Simulation summary

r²SCAN gives VMnF6 in P2_1/c a density of 3.55 g/cm³, an energy above competing phases of 7 meV/atom, a cohesive energy of 4.72 eV/atom and a states at Fermi level of 0.32 per eV per atom. GGA-PBEsol gives β-Sn in I41/amd (+2% biaxial strain in the (001) plane) a resistivity times mean free path, ρλ (in the basal plane) of 7.721 10⁻¹⁶ Ω m², a resistivity times mean free path, ρλ (along c) of 9.372 10⁻¹⁶ Ω m², an energy relative to the unstrained cell of 7.304 meV/atom and a mean in-plane stress, positive in tension of 2.099 GPa. r²SCAN gives MnS2 in R-3m a density of 3.08 g/cm³, an energy above competing phases of 8 meV/atom and a cohesive energy of 3.82 eV/atom. In experiments on MnS2 (hauerite (pyrite type), Pa-3), the density is 3.463 g/cm³ (natural mineral, specific gravity). rev-vdW-DF2 gives MoW3Se4Te4 in Pm (+2.4% [100] uniaxial strain, lateral dimensions fixed) a hole mass (harmonic mean over directions) of 1.230 m_e, an energy relative to the unstrained cell of 5.799 meV/atom and a uniaxial stress, positive in tension of 3.336 GPa. r²SCAN predicts that Ruddlesden-Popper Zn2K3F7 has a volume of 14.4 Å³ per atom. Measurements on it find a volume of 14.54 Å³/atom (diffraction). anisotropic Eliashberg theory in PBEsol predicts that Be2Li4GeSi in P-6m2 has a superconducting temperature by anisotropic Eliashberg theory of 0.0 K. PBEsol+DMFT at 600 K, paramagnetic gives MnSrO2 in P2/m (double counting: following, kelvin: 600) a gap of the paramagnet by DMFT of 3.2 eV, a paramagnet's largest lasting local moment along one axis by DMFT of 4.9 μB and a largest instantaneous local moment along one axis by DMFT of 4.87 μB. SevenNet-0 (machine-learned potential) gives Al2GeSiO7 in Cm ((001)-plane biaxial strain: +1%, cell clamped out of plane) an energy relative to the unstrained cell of 2.145 meV/atom and a mean in-plane stress, positive in tension of 3.105 GPa. r²SCAN predicts that Li2EuCu2 in I4/mmm has a density of 5.02 g/cm³, an energy above competing phases of 63 meV/atom, a cohesive energy of 2.63 eV/atom and a states at Fermi level of 0.55 per eV per atom. r²SCAN gives Co3Fe4Mn13B19 in P1 a net magnetic moment of 0.97 μB per atom. Stillinger-Weber (force field) gives Cd4SSeTe2 in Pm (at 1 GPa) a lowest optical phonon at the zone centre (negative if imaginary) of 56.46 cm⁻¹. r²SCAN predicts that MnP-type FeP in Pnma has a volume of 11.3 Å³ per atom. In the lab, FeP (Pnma) shows a volume of 11.80 Å³/atom (diffraction).